Computed values

[DFT-r2SCAN] intermetallic HfTaMo (#38): avg. Bader charge (Hf) = 1.30 e, avg. Bader charge (Ta) = -0.38 e, avg. Bader charge (Mo) = -0.92 e
[r²SCAN+U shifted to the HSE06 gap] NaCr(CO3)(SO4) (P21): refractive index n (λ → ∞) = 1.64, high-frequency dielectric constant ε∞ = 2.68, n at 589 nm = 1.66, Δn (long-wavelength limit) = 0.168, optical anisotropy Δn (589 nm) = 0.181, Vd = 45
[DFT-r2SCAN] cesium rubidium thallium fluoride (Cs3RbTl2F9) (#164): per-atom electron population of the occupied Tl(6p) states = 0.6, barycentre of the filled part of the Tl 6p band referenced to the Fermi energy = -5.70 eV, per-atom electron population of the occupied F(2p) states = 5.7, barycentre of the filled part of the F 2p band referenced to the Fermi energy = -4.53 eV
[r²SCAN+U] NiTa2Te2O10 (#2), at 600 K: median heat-carrier MFP = 11 nm, median velocity of the phonons responsible for heat conduction = 2.6 km/s, τ_median of heat-conducting phonons = 4.4 ps
[DFT-HSE06] calcium cadmium fluoride (CaCd4F10) (#139): computed VBM–CBM gap = 5.49 eV
[DFT-r2SCAN] silver gallium aluminum selenide (Ag3Ga2AlSe6) (#82): max. e31,f (clamped film) = 0.30 C/m2, maximum harvesting FOM (e31,f)²/(ε_0ε_r) = 1.0 GPa
[DFT-r2SCAN] ferroelectric LiNbO3 (R3c): elastic constant C11 = 207 GPa, elastic constant C12 = 61.9 GPa, elastic constant C13 = 68.7 GPa, elastic constant C33 = 240 GPa, elastic constant C44 = 59.1 GPa, elastic constant C14 = 10.9 GPa [observed: C11 = 201.6 GPa (trigonal, single crystal, 293 K, ultrasonic), C12 = 53 GPa (single crystal, constant field), C13 = 75 GPa (single crystal), C33 = 242.4 GPa (single crystal), C44 = 60 GPa (single crystal, constant field)]
[r²SCAN with the coupling to phonons] Tm4BS3 (#65): Sommerfeld constant from r2SCAN with any spin-orbit coupling correction included = 5.12 mJ/(mol K²)
[r²SCAN+U shifted to the HSE06 gap] calcium molybdenum oxide (Ca3Mo2O7) (#9): computed absorption onset energy minus bandgap = 0.18 eV, threshold energy for direct absorption of 10 per micrometer = 1.97 eV, photovoltaic efficiency limit of a 0.5 μm film from direct optical transitions = 19.7 %
[r²SCAN+D3] (COS)(CO2)8 (#8): ΔHf = -1.27 eV/atom
[DFT-r2SCAN] Y3SbO7 (P-1), at 300 K: percentage ratio of third-order to harmonic forces under classical thermal sampling = 14, four-phonon percentage of the total scattering rate of heat-carrying phonons = 11, coherences' conductivity κC as a percentage of total lattice thermal conductivity = 12
[r²SCAN+SOC] SrGa2As2 (P2/m) (remark: The undoped crystal's own electrons and holes change the coefficient by 10 μV/K or more up to 10¹⁹ per cm³ at 900 K, and the second set's often at heavier doping and lower temperature too. Those values hang on the gap, and on giving electrons and holes the same relaxation time. r2SCAN usually makes a gap too narrow. HSE06 gives these bands a gap of 0.83 eV): intrinsic electron or hole concentration at 300 K = 4.7e+13 cm^-3, intrinsic electron or hole concentration at 600 K = 4.9e+16 cm^-3, intrinsic electron or hole concentration at 900 K = 8.2e+17 cm^-3
[DFT-r2SCAN] manganese gallium carbide (Mn2GaC) (#194), on the lattice of Mo2GaC: D(E) averaged from about 0.2 eV below to about 0.2 eV above EF = 0.409 states/eV per atom, spin polarization around the Fermi energy = 10.64 %, largest atomic spin magnetic moment = 2.962 Bohr magnetons [observed: Mn2GaC (P63/mmc): ordered moment = 1.51 μB (film, 150 nm, for Mn, 300 K, neutron diffraction)]
[r²SCAN+rVV10] silver indium titanium telluride (Ag3InTiTe4) (#215): E(VB) − E(VB−1) = 0.00 eV
[r²SCAN+SOC] lead hydroxyiodide (#62), holes in the valence band: thermopower S with 1e+18 carriers/cm³ at 600 K = 725 μV/K, thermopower S with 1e+19 carriers/cm³ at 600 K = 527 μV/K, thermopower S with 1e+20 carriers/cm³ at 600 K = 332 μV/K, thermopower S with 1e+21 carriers/cm³ at 600 K = 160 μV/K
[DFT-r2SCAN] melt-quenched amorphous (SiO2)0.621(Al2O3)0.221(Y2O3)0.159 (remark: a learned potential made the glass): energy of formation per atom = -3.184 eV/atom
[a dielectric-dependent hybrid+SOC] interface of LaGaxSc1−xO3 (x = 0.75) with BaxSr1−xTiO3 (x = 0.5) (substrate: SrTiO3(001)): valence band lineup (LaGa0.75Sc0.25O3 measured from Ba0.5Sr0.5TiO3) = -0.328 eV, computed band gap of LaGa0.75Sc0.25O3 = 6.551 eV, computed band gap of Ba0.5Sr0.5TiO3 = 3.300 eV
[r²SCAN+rVV10] Ba8As3P2 (#10): Pugh's ratio B/G = 2.46, longitudinal sound velocity vL = 2.77 km/s, transverse speed of sound = 1.42 km/s, vm = 1.59 km/s, ΘD = 137 K, glass limit of κ_lat = 0.26 W/mK
[DFT-r2SCAN] (011)-oriented intermetallic Ba4Zn3Al surface (#25), 2 Ba termination above ZnAl: WF = 1.92 eV
[DFT-HSE06] F-43m CuI(100) on P-4m2 InGaAs2(001) [zincblende (100)], fit 4 (remark: not checked against measurements): valence band lineup (CuI measured from InGaAs2) = 0.31 eV, conduction band lineup (CuI measured from InGaAs2) = 2.27 eV
[DFT-r2SCAN] strontium aluminum tin silicide (Sr3Al2SnSi) (#44): DOS at the Fermi level (SOC included) = 0.28 per eV per atom
[DFT-r2SCAN] manganese ruthenium phosphide (MnRuP) (#189): plasma energy = 3.03 eV, RMS Fermi velocity = 4.18 ×10⁵ m/s, bulk resistivity × electron mean free path = 23.9 ×10⁻¹⁶ Ω m², minimum plasma frequency = 2.16 eV, maximum plasma frequency = 4.26 eV, figure of merit ρλ along the optimal transport axis = 12.1 ×10⁻¹⁶ Ω m²
[r²SCAN+U] BaVOF4 (#43): elastic constant C44 = 23.0 GPa, elastic constant C55 = 21.7 GPa, elastic constant C66 = 18.8 GPa
[DFT-r2SCAN] cobalt disulfide (#12): cell volume per atom = 14.3 Å3/atom [observed: CoS2 (Pa-3): volume = 14.16 Å³/atom (295 K, diffraction)]